Values from experiment

Q: What cell volume V has been measured for Sr3Sc2O5Fe2As2 (tetragonal layered Sr3Sc2O5Cu2S2 type, I4/mmm, Z = 2, powder XRD)?
A: 445 Å³.

Task: give the experimental result for UO2 (fluorite, Fm-3m, Z = 4).
Answer: cell volume V 162.3 Å³

Q: What cell volume V has been measured for Ta2Mo2O11 (R-3m, hexagonal axes, 45 atoms per cell, 296 K, powder X-ray diffraction)?
A: 689.3 Å³.

Task: give the experimental result for ZnGeP2 (I-42d, Z = 4, single crystal).
Answer: cell volume V 320.3 Å³

Q: What cell volume V has been measured for ZrMo2O8 (C2/c, 44 atoms per cell, diffraction)?
A: 571.9 Å³.

Task: give the experimental result for Co2SiO4 (Pnma, 28 atoms per cell, diffraction).
Answer: cell volume V 297.3 Å³

Task: give the experimental result for Lu3Co11B4 (Ce3Co11B4 type, P6/mmm, 18 atoms per cell, 298 K).
Answer: cell volume V 212.1 Å³

Task: give the experimental result for Mg2As2H4O9 (P21/c, 68 atoms per cell, 296 K, diffraction).
Answer: cell volume V 699.9 Å³

Q: What cell volume V has been measured for Ru2Th (Fd-3m, Z = 8)?
A: 447.9 Å³.

Task: give the experimental result for Rb2SnBr6 (Fm-3m, 36 atoms per cell, powder X-ray diffraction).
Answer: cell volume V 1218 Å³

Q: What cell volume V has been measured for Ce2Si2O7 (P21/c, 44 atoms per cell, 298 K, diffraction)?
A: 619.9 Å³.

Q: What cell volume V has been measured for Mg2GeO4 (Fd-3m, 56 atoms per cell, diffraction)?
A: 560.7 Å³.